First-principles data

Formula  Symmetry  Functional  Birefringence  Refractive index  experiment
chromium niobate  Pbcn  PBEsol+U, of the electrons alone, at long wavelengths  0.108  2.712  -
tetragonal cesium perrhenate  I4_1/a  r2SCANh, of the electrons alone, at long wavelengths  0.008  1.582  -
ZrO(SeO3)  P2_1/m  r2SCAN, of the electrons alone, at long wavelengths  0.168  1.990  -
zinc aluminate spinel  -  r2SCAN0, of the electrons alone, at long wavelengths  0.000  1.739  refractive index = 1.78 (single crystal, at 589 nm, 298 K)
Ta3O7F  Cmmm  r2SCANh, of the electrons alone, at long wavelengths  0.057  2.099  -
wolframite-type scandium tantalate  -  HSE06, of the electrons alone, at long wavelengths  0.091  2.078  -
NaAl(CN2)2  Pnnm  B3LYP, of the electrons alone, at long wavelengths  0.463  1.784  -
chalcopyrite silver gallium telluride  -  HSE06+D3, of the electrons alone, at long wavelengths  0.006  2.952  size of the birefringence = 0.017 (at 15000 nm), refractive index = 3 (infrared refractive index)
KTlRe2O8  P1  r2SCAN, of the electrons alone, at long wavelengths  0.021  1.737  -